Calculated properties

In2Al2NAs3 [Amm2] (+4.5% shear strain between [100] and [001]) was studied in PBEsol, where its calculated band gap E_g equals 0.00 eV.

MnZn2 [P-62m] was studied in r²SCAN, where its 3d orbital population per Mn atom (occupied states) equals 5.7, its barycentre of the filled part of the Mn 3d band referenced to the Fermi energy equals -3.34 eV, its 3d orbital population per Zn atom (occupied states) equals 10 and its barycentre of the filled part of the Zn 3d band referenced to the Fermi energy equals -7.82 eV.

HfPdGa₂ [P4/mmm] was studied in r²SCAN, where its DOS(E_F) (with SOC) equals 0.40 per eV per atom.

Within r²SCAN, TiBi [P6₃/mmc] is found to have a DOS(E_F) (with SOC) of 0.75 per eV per atom.

Within PBEsol, In2W3O12 [Pbcn] (+1.5% biaxial strain in the (001) plane) is found to have a cell volume per atom of 19.3 Å3/atom. When unstrained In2W3O12 (Pbcn) is measured, the volume is 18.38 Å³/atom (diffraction).

Within r2SCAN + SOC, Se [C222₁] is found to have an intrinsic conductivity per unit relaxation time (σ/τ) at T = 900 K of 0.0022 ×10¹⁸ per Ω m s.

Within HSE06, Zn₃(AsO₄)₂ [P2₁/c] is found to have a calculated band gap E_g of 4.38 eV.

TaW₃N₆ [Pmn2₁] was studied in r²SCAN, where its density equals 12.88 g/cm3, its E_hull (compound itself excluded from the hull) equals 69 meV per atom, its cohesive energy per atom equals 6.74 eV/atom and its total density of states (TDOS) at E_F equals 0.05 per eV per atom.

Within r²SCAN, CoRh6Pd [C2/m] is found to have a net spin moment of 0.00 μ_B/atom.

Within r²SCAN, MgZn₇SSe₇ [P3m1] is found to have a min. optical phonon freq. at Γ (imag. as negative) of 24.33 cm⁻¹, a κ_l,avg (300 K) of 12.01 W/mK, a basal-plane (⊥ c) lattice thermal conductivity at T = 300 K of 13.25 W/mK, a κ_ph ∥ c at 300 K of 9.510 W/mK and an average κ_L at 300 K (isotopically pure) of 12.61 W/mK.

Within PBEsol, Mg₄SiGe₃N₈ [P1] is found to have a polycrystalline longitudinal sound velocity of 8.225 km s⁻¹, a polycrystalline transverse sound velocity of 4.636 km s⁻¹ and a Debye temperature from elastic constants of 680.3 K.

Within r2SCAN + SOC, n-type conduction in MgSe₂O₅ [Pbcn] is found to have a S (300 K, doping 1e+18 cm⁻³) of -532 μV/K, a S (300 K, doping 1e+19 cm⁻³) of -335 μV/K, a S (300 K, doping 1e+20 cm⁻³) of -152 μV/K and a S (300 K, doping 1e+21 cm⁻³) of -29 μV/K.

HfMoS3Te [P3m1] was studied in PBEsol+DMFT, where its largest local d moment surviving at long times in the paramagnet equals 0.067 μB, its highest instantaneous on-site magnetic moment of the d electrons equals 1.781 μB and its quasi-particle mass in units of the bare band mass equals 1.020.

Within r²SCAN, NaTi₂N₃ [Cmcm] is found to have a hole eff. mass (b direction) of 0.088 m_e, a m_h* (∥ c) of 0.21 m_e and an effective hole mass parallel to a of 8.5 m_e.

Within r²SCAN, Ti₂MnCu [P4/mmm] is found to have an average interband contribution to Im(ε) in the 800–2500 nm range of 22.

HgC₃NH₄Cl₂ [P-1] was studied in r2SCAN+rVV10, where its CBM effective mass equals 2.30 m_e.

Within MACE-MPA-0 (machine-learned potential), CaF2-type FeSi₂ (under biaxial strain of -0.5% in the (111) plane) is found to have an E_strained − E_unstrained of 0.404 meV per atom and an average of the two in-plane principal stresses (tension taken as positive) of -0.980 GPa.

Bi₂MgRhO₆ [P2₁/c] was studied in r²SCAN, where its density of states at the Fermi energy equals 0.23 per eV per atom.

Within r2SCAN+U, BaMoAsO₆ [P312] is found to have a compression modulus of 103 GPa.

Within PET-OMAD-S+D3(BJ) (machine-learned potential), AlN [Fm-3m] (under biaxial strain of -1% in the (111) plane) is found to have an E_strained − E_unstrained of 3.858 meV per atom and an average of the two in-plane principal stresses (tension taken as positive) of -7.728 GPa.

LaTi₂Pd₂ [C2/m] was studied in r²SCAN, where its shear elastic modulus equals 11 GPa and its E-modulus equals 33 GPa.

Within r2SCAN with HSE06 band edges, antisite Si on the N sublattice in SrSi₇N₁₀ [Pc] (crystallographic site 2a located at 0.2, 0.16, 0.33) (remark: further charges may be stable) is found to have a ZPL position for hole capture by a center of charge -1 of 3.06 eV, a reorganisation energy λ for hole capture by a centre of charge -1 of 0.70 eV, an average phonon energy for hole capture in charge state -1 of 74 meV, a classical nonradiative hole-trapping barrier (defect charge -1 before capture) of 2.00 eV, a luminescence peak if a centre of charge -1 captures a hole radiatively of 2.36 eV and an emission linewidth at 300 K for hole capture by the -1 charge state of 0.57 eV.

Within r2SCAN+rVV10, K₃Y₂US₆ [C2/m] is found to have a V_zz(Y) of 1.74 ×10²¹ V/m² and an electric field gradient asymmetry η at the yttrium nucleus of 0.01.

BaSrTeSe [R3m] was studied in HSE06, where its calculated E_g^dir equals 2.96 eV, its calculated E_g (with SOC) equals 2.16 eV and its calculated lowest direct energy gap with spin–orbit effects equals 2.78 eV.

TlNiO₃ perovskite [P2₁/c] was studied in r2SCAN+U, where its onset of opposite-spin states below the top of the valence band equals 0.58 eV and its E_CBM(opposite spin) − E_CBM equals 0.49 eV.

Ni₁₂AlB₅ [Immm] was studied in r²SCAN, where its real relative permittivity (n² − k²) at 633 nm equals -5.5 and its Im(ε) at 633 nm equals 21.

the tetragonal HfSiS(001)/tetragonal Na₃PaF₈(001) interface was studied in r2SCAN+rVV10, where its shortest distance across the interface equals 2.95 Å and its interface dipole potential equals 0.38 eV.

P replacing Si in Cd₃SiO₅ [P4/nmm] (at the chemical potential limit most favorable to the defect) was studied in r2SCAN with HSE06 band edges (remark: Its formation energy is below zero at every Fermi level, so either the crystal takes up this defect in bulk, or a competing phase that would limit it isn't listed), where its formation energy (charge +1, Fermi level at VBM) equals -2.70 eV and its formation energy (charge 0, Fermi level at VBM) equals -0.20 eV.

Within r²SCAN, Ag₂HgSiSe₄(120) surface [Pmn2₁] is found to have a surface energy of 0.17 J/m².

Within r²SCAN, SrPtAsO₆ [P312] is found to have a ΔE_f of -1.54 eV/atom.

FeIn2O4 [I41/amd] was studied in r2SCAN+U, where its CBM effective mass equals 0.27 m_e.

V₃Mo₂ [R-3m] (at p = 12 GPa) was studied in r²SCAN, where its min. optical phonon freq. at Γ (imag. as negative) equals 220.5 cm⁻¹.